With DFT (r2SCAN), we obtain for Mn₂PdPt₅ (Pbam) an energy above hull of 0.0 meV/atom, a cohesive energy of 5.36 eV/atom, a states at Fermi level of 0.75 per eV per atom, an unenhanced Sommerfeld coefficient of 14.08 mJ/(mol K²), a density of 16.6 g/cm³ and a formation energy with spin-orbit coupling of -0.474 eV/atom. With DFT (r2SCAN), we obtain for BaNiGa₆ (P4/mmm) an energy above hull of 44 meV/atom, a cohesive energy of 3.38 eV/atom, a states at Fermi level of 0.26 per eV per atom, an unenhanced Sommerfeld coefficient of 4.88 mJ/(mol K²) and a density of 6.66 g/cm³. With DFT (r2SCAN), we obtain for Ti₃Rh₂Pd₃ (P6̄2m) an energy above hull of 73 meV/atom, a cohesive energy of 5.32 eV/atom, a states at Fermi level of 0.87 per eV per atom, an unenhanced Sommerfeld coefficient of 16.40 mJ/(mol K²) and a density of 9.13 g/cm³. With DFT (r2SCAN), we obtain for Ir₅Sn₇ (I4mm) an energy above hull of 3 meV/atom, a cohesive energy of 5.14 eV/atom, a states at Fermi level of 0.35 per eV per atom, an unenhanced Sommerfeld coefficient of 10.0 mJ/(mol K²), a density of 12.44 g/cm³ and a formation energy with spin-orbit coupling of -0.250 eV/atom. Calculations on Y₂HfIr₂In₃ (Amm2) with DFT (r2SCAN) yield an energy above hull of 98 meV/atom, a cohesive energy of 5.22 eV/atom, a states at Fermi level of 0.47 per eV per atom, an unenhanced Sommerfeld coefficient of 8.80 mJ/(mol K²), a density of 10.31 g/cm³ and a formation energy with spin-orbit coupling of -0.710 eV/atom. With DFT (r2SCAN), we obtain for Pd₄PtCu₄ (I4/mmm) an energy above hull of 32 meV/atom, a cohesive energy of 4.28 eV/atom, a states at Fermi level of 0.55 per eV per atom, an unenhanced Sommerfeld coefficient of 11.70 mJ/(mol K²), a density of 11.89 g/cm³ and a formation energy with spin-orbit coupling of -0.091 eV/atom. With DFT (r2SCAN), we obtain for SrMgPt2Ge2 (P-3m1) an energy above hull of 0.0 meV/atom, a cohesive energy of 4.61 eV/atom, a states at Fermi level of 0.38 per eV per atom, an unenhanced Sommerfeld coefficient of 5.40 mJ/(mol K²), a density of 8.93 g/cm³ and a formation energy with spin-orbit coupling of -0.819 eV/atom. With DFT (r2SCAN), we obtain for Sr₂PtAu₃Ge₄ (P4̄m2) an energy above hull of 36 meV/atom, a cohesive energy of 4.08 eV/atom, a states at Fermi level of 0.45 per eV per atom, an unenhanced Sommerfeld coefficient of 10.6 mJ/(mol K²), a density of 9.85 g/cm³ and a formation energy with spin-orbit coupling of -0.578 eV/atom. Calculations on La₂B₅ (C2/c) with DFT (r2SCAN) yield an energy above hull of 6 meV/atom, a cohesive energy of 6.10 eV/atom, a states at Fermi level of 0.27 per eV per atom, an unenhanced Sommerfeld coefficient of 4.41 mJ/(mol K²) and a density of 5.48 g/cm³. Calculations on Sr₂Co₂O₅ (Pm) with r2SCAN+U yield an energy above hull of 25 meV/atom, a states at Fermi level of 0.07 per eV per atom, an unenhanced Sommerfeld coefficient of 1.44 mJ/(mol K²) and a density of 5.20 g/cm³. Calculations on Mg₃Pd₂Zn₂Ga₄ (P3̄m1) with DFT (r2SCAN) yield an energy above hull of 75 meV/atom, a cohesive energy of 2.83 eV/atom, a states at Fermi level of 0.30 per eV per atom, an unenhanced Sommerfeld coefficient of 7.7 mJ/(mol K²) and a density of 6.05 g/cm³. Calculations on Sr₃AgAl₃ (C2/m) with DFT (r2SCAN) yield an energy above hull of 75 meV/atom, a cohesive energy of 2.93 eV/atom, a states at Fermi level of 0.70 per eV per atom, an unenhanced Sommerfeld coefficient of 11.55 mJ/(mol K²) and a density of 3.61 g/cm³. With DFT (r2SCAN), we obtain for La₄PdCu₃ (Pmm2) an energy above hull of 16 meV/atom, a cohesive energy of 4.26 eV/atom, a states at Fermi level of 0.83 per eV per atom, an unenhanced Sommerfeld coefficient of 15.76 mJ/(mol K²) and a density of 7.00 g/cm³. With DFT (r2SCAN), we obtain for BaMg₂In₂ (P4/mmm) an energy above hull of 51 meV/atom, a cohesive energy of 2.42 eV/atom, a states at Fermi level of 0.46 per eV per atom, an unenhanced Sommerfeld coefficient of 5.40 mJ/(mol K²) and a density of 4.56 g/cm³. Calculations on MnPtZn (P6̄2m) with DFT (r2SCAN) yield an energy above hull of 29 meV/atom, a cohesive energy of 4.01 eV/atom, a states at Fermi level of 0.41 per eV per atom, an unenhanced Sommerfeld coefficient of 2.91 mJ/(mol K²), a density of 11.83 g/cm³ and a formation energy with spin-orbit coupling of -0.537 eV/atom. Calculations on EuYbCd₂Sn₂ (P3m1) with DFT (r2SCAN) yield an energy above hull of 2 meV/atom, a cohesive energy of 2.75 eV/atom, a states at Fermi level of 0.24 per eV per atom, an unenhanced Sommerfeld coefficient of 3.36 mJ/(mol K²), a density of 8.16 g/cm³ and a formation energy with spin-orbit coupling of -0.606 eV/atom. Calculations on FeCo₁₀B₃ (Fm3̄m) with DFT (r2SCAN) yield an energy above hull of 71 meV/atom, a cohesive energy of 5.12 eV/atom, a states at Fermi level of 0.95 per eV per atom, an unenhanced Sommerfeld coefficient of 31.2 mJ/(mol K²) and a density of 8.13 g/cm³. Calculations on Mn2FeNi (I-4m2) with DFT (r2SCAN) yield an energy above hull of 88 meV/atom, a cohesive energy of 4.00 eV/atom, a states at Fermi level of 0.57 per eV per atom, an unenhanced Sommerfeld coefficient of 5.40 mJ/(mol K²) and a density of 7.64 g/cm³. Calculations on URu2Zn20 (Fd-3m) with DFT (r2SCAN) yield an energy above hull of 6 meV/atom, a cohesive energy of 2.22 eV/atom, a states at Fermi level of 0.30 per eV per atom, an unenhanced Sommerfeld coefficient of 16.3 mJ/(mol K²), a density of 8.27 g/cm³ and a formation energy with spin-orbit coupling of -0.157 eV/atom. In experiments on it, the Sommerfeld coefficient is 187.9 mJ/(mol K²) (roughly, at a low temperature, by relaxation calorimetry, on a single crystal). With DFT (r2SCAN), we obtain for Cu₅SnP (P4/mmm) an energy above hull of 43 meV/atom, a cohesive energy of 3.74 eV/atom, a states at Fermi level of 0.25 per eV per atom, an unenhanced Sommerfeld coefficient of 4.06 mJ/(mol K²), a density of 8.02 g/cm³ and a formation energy with spin-orbit coupling of -0.009 eV/atom. Calculations on BaAuSn₂ (C2/c) with DFT (r2SCAN) yield an energy above hull of 49 meV/atom, a cohesive energy of 3.62 eV/atom, a states at Fermi level of 0.36 per eV per atom, an unenhanced Sommerfeld coefficient of 3.36 mJ/(mol K²), a density of 8.07 g/cm³ and a formation energy with spin-orbit coupling of -0.632 eV/atom. With DFT (r2SCAN), we obtain for SrPdAg₂In (Imm2) an energy above hull of 90 meV/atom, a cohesive energy of 3.17 eV/atom, a states at Fermi level of 0.44 per eV per atom, an unenhanced Sommerfeld coefficient of 5.15 mJ/(mol K²) and a density of 7.53 g/cm³. Calculations on CaCuSi (I4₁md) with DFT (r2SCAN) yield an energy above hull of 11 meV/atom, a cohesive energy of 3.97 eV/atom, a states at Fermi level of 0.34 per eV per atom, an unenhanced Sommerfeld coefficient of 2.43 mJ/(mol K²) and a density of 3.69 g/cm³. With DFT (r2SCAN), we obtain for Mg₁₂Zn₆Ga (R3̄) an energy above hull of 85 meV/atom, a cohesive energy of 1.71 eV/atom, a states at Fermi level of 0.34 per eV per atom, an unenhanced Sommerfeld coefficient of 15.2 mJ/(mol K²) and a density of 3.51 g/cm³. Calculations on Sc₆C₂S (P3̄1m) with DFT (r2SCAN) yield an energy above hull of 50 meV/atom, a cohesive energy of 5.55 eV/atom, a states at Fermi level of 0.70 per eV per atom, an unenhanced Sommerfeld coefficient of 14.76 mJ/(mol K²) and a density of 3.17 g/cm³. Calculations on Hf₂PdCu₃Al₂ (P4̄m2) with DFT (r2SCAN) yield an energy above hull of 16 meV/atom, a cohesive energy of 4.95 eV/atom, a states at Fermi level of 0.23 per eV per atom, an unenhanced Sommerfeld coefficient of 4.24 mJ/(mol K²), a density of 9.75 g/cm³ and a formation energy with spin-orbit coupling of -0.484 eV/atom. Calculations on Sr₂Zn₃GaGe₄ (P4̄m2) with DFT (r2SCAN) yield an energy above hull of 19 meV/atom, a cohesive energy of 3.04 eV/atom, a states at Fermi level of 0.16 per eV per atom, an unenhanced Sommerfeld coefficient of 3.7 mJ/(mol K²) and a density of 5.89 g/cm³. With DFT (r2SCAN), we obtain for Ca₂Au₆Sn (P3̄m1) an energy above hull of 6 meV/atom, a cohesive energy of 3.68 eV/atom, a states at Fermi level of 0.30 per eV per atom, an unenhanced Sommerfeld coefficient of 6.48 mJ/(mol K²), a density of 11.78 g/cm³ and a formation energy with spin-orbit coupling of -0.568 eV/atom. Calculations on SrCu₉Si₄ (I4/mcm) with DFT (r2SCAN) yield an energy above hull of 0.0 meV/atom, a cohesive energy of 4.21 eV/atom, a states at Fermi level of 0.16 per eV per atom, an unenhanced Sommerfeld coefficient of 5.2 mJ/(mol K²) and a density of 6.80 g/cm³. Calculations on La₂Ni₃GaSi₄ (P4̄m2) with DFT (r2SCAN) yield an energy above hull of 9 meV/atom, a cohesive energy of 5.08 eV/atom, a states at Fermi level of 0.38 per eV per atom, an unenhanced Sommerfeld coefficient of 9.0 mJ/(mol K²) and a density of 6.37 g/cm³. With DFT (r2SCAN), we obtain for Zr6SiTe2 (P-62m) an energy above hull of 39 meV/atom, a cohesive energy of 5.56 eV/atom, a states at Fermi level of 0.75 per eV per atom, an unenhanced Sommerfeld coefficient of 15.93 mJ/(mol K²), a density of 7.11 g/cm³ and a formation energy with spin-orbit coupling of -0.738 eV/atom. Calculations on Fr₂UTe₃ (C2/m) with r2SCAN+rVV10 yield an energy above hull of 3 meV/atom, a states at Fermi level of 0.21 per eV per atom, an unenhanced Sommerfeld coefficient of 3.00 mJ/(mol K²), a density of 6.55 g/cm³ and a formation energy with spin-orbit coupling of -1.159 eV/atom.